LaSe2F (P-1)
functional: r2SCAN
calculated energy gap: 1.15 eV

L12 Cu3Au (Pm-3m), (111) surface
functional: the study of adsorption in HSE06+D4 (starting from r2SCAN's structures)
H* adsorption energy ΔE_ads (hybrid DFT, HSE06+D4): -0.34 eV
S* adsorption energy ΔE_ads (hybrid DFT, HSE06+D4): -1.33 eV
HSE06+D4 adsorption energy difference (H minus S): 0.99 eV

MoNb2S5Se (Cm)
functional: rVV10
remark: without LO-TO splitting
highest phonon wavenumber at q = 0 (without LO–TO splitting): 376 1/cm

WRu6Al5 (Cmmm)
functional: r2SCAN
formation enthalpy: -0.69 eV per atom

Sr2Co(OH)6 (P21/c)
functional: HSE06
optical dielectric constant: 2.89
index of refraction (n): 1.70
linear birefringence: 0.007
sub-gap reflectivity R: 0.067
electronic polarizability: 13.2 Å³ per formula unit

HfGeO4 (Cmmm), temperature: 300
functional: r2SCAN
κ_ph ∥ c (300 K, BTE, r2SCAN): 25.13 W/m-K

GaFeIr2 (Fm-3m)
functional: r2SCAN
mean atomic volume: 13.7 Å3/atom

YTaP2O12S (Cc)
functional: r2SCAN
conduction-band effective mass along c: 2.4 m_0
effective mass of electrons along the crystallographic b axis: 6.2 m_0

Sr2Sb2Se5 (Ima2)
functional: r2SCAN+rVV10
electron effective mass m*: 0.17 m_0

BaP3 (C2/m), carbon atom occupying a phosphorus lattice site (CP), site 4i at 0.41 0 0.02
functional: HSE06
donor level (+/0) above E_v: 0.26 eV
donor level (+/0) below E_c: 0.91 eV
acceptor level (0/-) above E_v: 0.81 eV
acceptor level (0/-) below E_c: 0.36 eV

Li2ZnSnTe4 (I-4)
functional: r2SCAN+rVV10
incompressibility: 29 GPa

titanium diselenide (P6_3mc), +0.8% biaxial strain in the (0001) plane
functional: HSE06+D3(BJ)
calculated energy gap: 0.00 eV
experiment: unstrained TiSe2 (P-3m1): band gap = 0.07 eV

PtAgF5 (C2/c), hole transport
functional: HSE06+SOC
remark: The holes are so heavy that they may hop rather than move in bands, which the calculation assumes
(S²σ/τ)_max at T = 300 K: 6.4 ×10¹⁰ W/(m K² s)
(S²σ/τ)_max at T = 600 K: 5.6 ×10¹⁰ W/(m K² s)
(S²σ/τ)_max at T = 900 K: 4.9 ×10¹⁰ W/(m K² s)

film of Pm-3m LaMg (111) on R-3m SrSn2As2 (0001)
functional: r2SCAN+rVV10
ideal work of separation (W_sep): 2.41 J/m2
shortest interatomic distance across the interface: 2.82 Å
contact potential difference: -1.29 eV

(10-11) Ga2InAu4 surface (R-3m), 3.6 Å film
functional: r2SCAN
density of states within about 0.2 eV of the Fermi energy: 0.310 states/eV per atom

Ni2WC8N8 (I4/mcm)
functional: r2SCAN
elastic constant C11: 35.9 GPa
elastic constant C12: 32.8 GPa
elastic constant C13: 35.5 GPa
elastic constant C33: 70.8 GPa
elastic constant C44: 48.2 GPa
elastic constant C66: 40.0 GPa

PaO2F (P3m1)
functional: r2SCAN
hole eff. mass (ab plane): 3.8 m_0
hole effective mass along the c axis: 0.60 m_0

RhSc6As2 (P-62m)
functional: r2SCAN
unscreened intraband plasma energy: 2.03 eV
lowest principal unscreened plasma frequency: 1.33 eV
ħω of the lowest plasmon: 15.38 eV
LSPR quality factor −ε′/ε″ (λ = 633 nm): 0.05
opaque-surface solar absorptance α_sol: 50 %
T_lum (film thickness 10 nm): 43 %

C17H14ClNO2 (P-1)
functional: r2SCAN+rVV10
VB1–VB2 splitting: 0.01 eV

ZnPt2Ca3 (Pnma)
functional: r2SCAN
(ρλ)_max (worst transport axis): 33.7 ×10⁻¹⁶ Ω m²

CrCoSi (Pnma), double counting: fixed, bands: r2scan, kelvin: 600
functional: r2SCAN+DMFT at 600 K with a fixed double counting
magnetic-ion character at the poorer band edge in DMFT, set to 0 if gapless or if a wide band determines the gap: 0.00 %

Re2Ta2S7Se (P3m1)
functional: LDA
density of states within about 0.4 eV of the Fermi energy: 0.714 states/eV per atom
highest spin moment of any atom: 0.000 μB
spin polarisation near the Fermi level: 2.40 %

Ag4K2Se3 (C2/m)
functional: r2SCAN
electron effective mass m*: 0.23 m_0

Sb3GaP4 (P3m1)
functional: PBEsol
remark: without LO-TO splitting
highest phonon wavenumber at q = 0 (without LO–TO splitting): 401 1/cm